Reported measurements

As measured, TbNiAl (ZrNiAl type, P-62m, Z = 3) is found to have a unit-cell volume of 164.7 Å³. AlCu (C2/m, 20 atoms per cell, diffraction) was studied experimentally, and its unit-cell volume equals 280.6 Å³. As measured, FeReP (Pnma, 12 atoms per cell, powder X-ray diffraction) is found to have a unit-cell volume of 136.4 Å³. Y2Rh3Ge (R-3m, hexagonal axes, Z = 3, X-ray diffraction) was studied experimentally, and its unit-cell volume equals 315.5 Å³. NaGa3Te5 (R32, hexagonal axes, Z = 12, diffraction) was studied experimentally, and its unit-cell volume equals 3270 Å³. AgI (zinc blende (γ), F-43m, Z = 4) was studied experimentally, and its unit-cell volume equals 272.1 Å³. Fe3Sn (P63/mmc, 8 atoms per cell, powder X-ray diffraction) was studied experimentally, and its unit-cell volume equals 112.5 Å³. Tl2Ba2CuO6 (Tl-2201, tetragonal, I4/mmm, 22 atoms per cell, X-ray diffraction) was studied experimentally, and its unit-cell volume equals 348.7 Å³. PbS (galena, Fm-3m, Z = 4) was studied experimentally, and its unit-cell volume equals 207.5 Å³. As measured, FeSnH12O6F6 (R-3, hexagonal axes, Z = 3, diffraction) is found to have a unit-cell volume of 845 Å³. CdGeO3 (Pnma, 20 atoms per cell, diffraction) was studied experimentally, and its unit-cell volume equals 203.6 Å³. As measured, Sr3B6O11F2 (P21, 44 atoms per cell, 293 K, diffraction) is found to have a unit-cell volume of 487.6 Å³. LiFeAs (tetragonal 111-type, P4/nmm, Z = 2, synchrotron x-ray powder diffraction) was studied experimentally, and its unit-cell volume equals 90.64 Å³. As measured, Te2Os (Pa-3, Z = 4, diffraction) is found to have a unit-cell volume of 261.8 Å³. CuNi2Sn (Fm-3m, 16 atoms per cell, diffraction) was studied experimentally, and its unit-cell volume equals 208.7 Å³. K2SO4 (Pnma, Z = 4, 15 K, diffraction) was studied experimentally, and its unit-cell volume equals 424.7 Å³.